DFT results

- NiCuSn (I4mm): GGA-PBE computed bandgap 0.00 eV
- half-Heusler LiAlSi: HSE06 hybrid DFT computed bandgap 0.51 eV
- strontianite (SrCO3) (Pnma): r2SCAN meta-GGA computed bandgap 5.14 eV
- NaLa2(CO3)3F (P-6m2): HSE06 hybrid DFT computed bandgap 6.02 eV
- HfSnO4 (P-4m2): HSE06@PBE computed bandgap 3.16 eV
- BiSbS2I2 (Pmc21): HSE06 hybrid DFT computed bandgap 2.30 eV
- RhH (F-43m): r2SCAN meta-GGA computed bandgap 0.00 eV
- beta-LiAsSe2: r2SCAN meta-GGA computed bandgap 0.92 eV [expt.: band gap 1.11 eV (powder)]
- sphalerite (zinc sulphide), -1.5% strain applied along the [001] axis: HSE06@PBE computed bandgap 3.37 eV [expt.: unstrained ZnS (β, F-43m): band gap 3.6 eV (0 K)]
- CsBa2AsH2 (P-3m1): HSE06 hybrid DFT computed bandgap 1.85 eV
- SnGeO4 (I4_1md): HSE06@PBE computed bandgap 2.83 eV
- CsBeVO4 (F-43m): r2SCAN+rVV10 computed bandgap 3.79 eV
- antifluorite Mg2Ge (Fm-3m): HSE06@PBE computed bandgap 0.53 eV [expt.: band gap 0.54 eV (antifluorite, 298 K, indirect)]
- W3Nb2 (I4/mmm): GGA-PBE computed bandgap 0.00 eV
- 4H-tin(IV) sulfide, nanosheet, 2-layer: rSCAN computed bandgap 1.74 eV [expt.: bulk SnS2 (4-layer polytype, P63mc): band gap 2.22 eV (optical absorption)]
- cadmium telluromolybdate (P-42_1m): HSE06 hybrid DFT computed bandgap 4.37 eV [expt.: band gap 3.59 eV (tetragonal)]
- Co4GeSi3 (R3): GGA-PBEsol computed bandgap 0.00 eV
- C (Fd-3m), at 4 GPa: GGA-PBEsol computed bandgap 4.08 eV [expt.: C (diamond, Fd-3m): band gap 5.47 eV (undoped)]
- GaPoI (R3m): r2SCAN+rVV10 computed bandgap 0.89 eV
- MgBe2Cl6 (P21/c): HSE06 hybrid DFT computed bandgap 6.51 eV
- cubic strontium fluoride (Fm-3m), -3.6% (001) biaxial strain: GW (G0W0 from PBE) computed bandgap 10.20 eV
- LaZnSn (P63mc): r2SCAN meta-GGA computed bandgap 0.00 eV
- rock salt sodium fluoride (Fm-3m), at p = 6 GPa: HSE06@PBE computed bandgap 9.12 eV [expt.: NaF (NaCl structure, Fm-3m) at ambient pressure: band gap 11.6 eV]
- Cu3MnS4 (P-43m): r2SCAN meta-GGA computed bandgap 0.32 eV